Simulation summary

| crystal | symmetry | system | method | remark | result | lab value |
|---|---|---|---|---|---|---|
| inverse spinel magnesium ferrite | Imma | - | HSE06+D3 | D3 may have made this false; of the electrons alone, at long wavelengths | refr. index 2.16; birefringence δ 0.0674 | MgFe2O4 (magnesioferrite, Fd-3m): refractive index = 2.43 (at 671 nm, natural mineral, lithium light) |
| cotunnite hafnia | - | temp. 300 K | r²SCAN | - | phonon frequency at which cumulative κ_lat reaches 50% of the total 93 cm-1; phonon frequency at which cumulative κ_lat reaches 90% of the total 365 cm-1 | - |
| TeO2 | C2/c | - | HSE | - | calculated lowest direct bandgap 3.77 eV | TeO2 (alpha-TeO2 (paratellurite), P41212): smallest direct gap = 3.79 eV (powder, diffuse reflectance spectroscopy) |
| Sc2CuAu3 | P4mm | - | r²SCAN | - | scandium 3d density of states at the Fermi energy per eV per scandium atom 0.46; copper 3d density of states at the Fermi energy per eV per copper atom 0.027; gold 5d density of states at the Fermi energy per eV per gold atom 0.030 | - |
| Sr2Ca2MnFe3O12 | Pm | - | r2SCAN+U | - | μ0M 0.79 T; Fermi-level spin polarization 100 % | - |
| Ba2TcH7 | Cm | shear strain of +6.75% between the [001] and [010] directions | r²SCAN | doubtful: the cell may not be fully relaxed | lowest q = 0 optical phonon frequency ν_opt (minus sign if imaginary) 55.73 cm-1 | - |
| YbPtGa | Pnma | - | r²SCAN | - | elastic stiffness constant C44 50.9 GPa; elastic stiffness constant C55 27.4 GPa; elastic stiffness constant C66 19.6 GPa | - |
| HfPd3Zn2 | P4/mmm | - | MACE-MPA-0 (machine-learned potential) | - | lowest q = 0 optical phonon frequency ν_opt (minus sign if imaginary) 60.28 cm-1 | - |